DFT-r2SCAN gives Co5Fe2Ti (space group No. 139) an unscreened Drude ħω_p of 4.23 eV, a lowest bare plasma energy over all polarisations of 3.51 eV, an energy of the lowest plasmon mode of 15.26 eV, an opaque-surface solar absorptance α_sol of 41 %, a daylight transmission at 10 nm thickness of 15 % and a bandwidth of hyperbolic dispersion of 0.00 eV.

Experimentally, unstrained BeO (P63mc) has a volume of 6.90 Å³/atom (diffraction). PET-MAD-S 1.6+D3(BJ) (machine-learned potential) gives wurtzite beryllium monoxide (space group No. 186) (+0.75% biaxial strain in the (11-20) plane) an atomic volume of 6.8 Å3/atom.